First-principles data

intermetallic RhPd4Al5 in P4/mmm / DFT (r2SCAN) / spectral reflectance R(λ) at 450 nm: 23 % / spectral reflectance R(λ) at 550 nm: 48 % / spectral reflectance R(λ) at 633 nm: 71 % / spectral reflectance R(λ) at 650 nm: 75 %
NiTeS in P3m1 / r2SCAN+rVV10 / volume: 18.6 Å^3/atom
MgSn(PO4)2 in C2/m / DFT (r2SCAN) / vibrational free energy F_vib at T = 50 K: 94 meV/atom / vibrational free energy F_vib at T = 100 K: 93 meV/atom / vibrational free energy F_vib at T = 200 K: 87 meV/atom / vibrational free energy F_vib at T = 298 K: 75 meV/atom / vibrational free energy F_vib at T = 600 K: 7 meV/atom / vibrational free energy F_vib at T = 1000 K: -135 meV/atom
Y5SbBi4 in I4/m / MACE-MPA-0 (machine-learned potential) / C44: 21.33 GPa / VRH Poisson's ratio: 0.254 / polycrystalline longitudinal sound velocity: 3.574 km s⁻¹ / transverse sound velocity vt of the polycrystalline aggregate: 2.053 km s⁻¹ / elastic Debye temperature θD: 214.8 K
ordered Zr2Sn0.5Ge0.5C in P-6m2 / DFT (r2SCAN) / mean Bader effective charge QB of Zr: 1.64 e / mean Bader effective charge QB of Sn: -0.99 e / mean Bader effective charge QB of Ge: -1.19 e / mean Bader effective charge QB of C: -2.19 e
intermetallic CaPtAl in Pnma / DFT (r2SCAN) / intrinsic resistivity at 300 K: 22.5 uOhm cm
intermetallic HfCuSn in P63mc / DFT (r2SCAN) / a-axis lattice constant: 4.444 Å / cell parameter along the c axis: 6.422 Å / theoretical density: 10.91 g/cc / mean nearest-neighbour distance: 2.680 Å / shortest interatomic distance involving Sn: 2.606 Å [observed: a = 4.437, c = 6.387 Å (polycrystal, powder X-ray diffraction)]
hafnium cobalt silicide (Hf2Co3Si5) in Cmc21 / DFT (r2SCAN) / Hf 5d partial density of states at the Fermi level per eV per Hf atom: 0.40 / Co 3d partial density of states at the Fermi level per eV per Co atom: 0.33 / Si 3p partial density of states at the Fermi level per eV per Si atom: 0.12
intermetallic RaAl4 in I4/mmm / DFT (r2SCAN) / resistivity × MFP, worst axis: 75.7 ×10⁻¹⁶ Ω m²
ordered Hf0.5Zr0.5O2 in Pc, Y_Zr-Ti_Hf pair, ordered alloy phase / DFT (r2SCAN) / acceptor ionization energy (0/-): 0.10 eV / ε(-/2-) − Ev: 3.48 eV / ε(2-/3-) − Ev: 4.44 eV
MgZnO2 in Pmc21 / DFT (r2SCAN) / Frohlich parameter (hole): 4.0 / electron polaron coupling constant α: 1.1
Ti4V9Al11 in Cmmm / DFT (r2SCAN) / Vzz at the Ti nucleus: -1.57 ×10²¹ V/m² / EFG asymmetry (Ti): 0.72 / absolute value of eQV_zz/h at the titanium nucleus: 9.37 MHz / maximum titanium nuclear quadrupole resonance (NQR) frequency: 1.90 MHz